{"formula": "Ca3(SeO3)2Cl2", "sg": "C2", "xc": "r²SCAN", "volume [Å³/atom]": 16.8}
{"formula": "TmCoGe", "sg": "Pnma", "xc": "r²SCAN", "volume [Å³/atom]": 17.0}
{"formula": "MoPt2", "sg": "Immm", "measured": "volume 14.77 Å³/atom (diffraction)", "xc": "HSE06", "volume [Å³/atom]": 14.9}
{"formula": "ZrNbAl", "sg": "Pmmm", "xc": "r²SCAN", "volume [Å³/atom]": 18.8}
{"formula": "Ti2IrGa3", "sg": "P63/mmc", "xc": "r²SCAN", "volume [Å³/atom]": 15.4}
{"formula": "K2BaTa2O7", "sg": "I4/mmm", "xc": "MACE-MPA-0 (machine-learned potential)", "volume [Å³/atom]": 15.3}
{"formula": "In3AlN3Sb", "sg": "Cm", "xc": "HSE06", "volume [Å³/atom]": 17.5}
{"formula": "Ti17TaIr18", "sg": "P4/mmm", "xc": "r²SCAN", "volume [Å³/atom]": 14.9}
{"formula": "Mg5Si", "sg": "P-3m1", "xc": "r²SCAN", "volume [Å³/atom]": 22.5}
{"formula": "FeNi3", "sg": "P6_3/mmc", "measured": "FeNi3 (Pm-3m): volume 11.14 Å³/atom (diffraction)", "xc": "r²SCAN", "volume [Å³/atom]": 10.8}
{"formula": "Fe2Ni", "sg": "P-3m1", "case": "-3% (11-20) biaxial strain", "xc": "PBEsol", "volume [Å³/atom]": 10.5}
{"formula": "YTa0.75Nb0.25O4", "sg": "C2/c", "case": "disordered solid solution", "xc": "r²SCAN", "volume [Å³/atom]": 12.3}
{"formula": "scandium monotelluride (ScTe)", "sg": "P6_3/mmc", "measured": "volume 24.71 Å³/atom (293 K, diffraction)", "xc": "r²SCAN", "volume [Å³/atom]": 25.4}
{"formula": "MgCdI4", "sg": "I-4", "xc": "r²SCAN", "volume [Å³/atom]": 43.3}
{"formula": "ErNi2Al3", "sg": "P6/mmm", "xc": "r²SCAN", "volume [Å³/atom]": 15.4}
{"formula": "Y0.875Gd0.125AlO3", "sg": "Pnma", "case": "disordered solid solution", "xc": "r²SCAN", "volume [Å³/atom]": 10.2}
{"formula": "CrRh6Pd", "sg": "P4/mmm", "xc": "r²SCAN", "volume [Å³/atom]": 13.8}
{"formula": "In2AlAsN4", "sg": "Pm", "xc": "PET-MAD-S 1.6 (machine-learned potential)", "volume [Å³/atom]": 14.0}
{"formula": "Co20TaSe42", "sg": "R-3", "xc": "r2SCAN+rVV10", "volume [Å³/atom]": 18.1}
{"formula": "SnGeO2", "sg": "P4/nmm", "case": "+2% uniaxial strain along [100]", "xc": "rVV10", "volume [Å³/atom]": 16.8}
{"formula": "Sc2S2Te", "sg": "Immm", "xc": "r²SCAN", "volume [Å³/atom]": 25.3}
{"formula": "Al4AsSb3", "sg": "I-42m", "xc": "CAM-B3LYP", "volume [Å³/atom]": 27.6}
{"formula": "TaCu2", "sg": "I4/mmm", "xc": "HSE06", "volume [Å³/atom]": 14.0}
{"formula": "ZrGeTe3", "sg": "Pnma", "xc": "r2SCAN+rVV10", "volume [Å³/atom]": 31.8}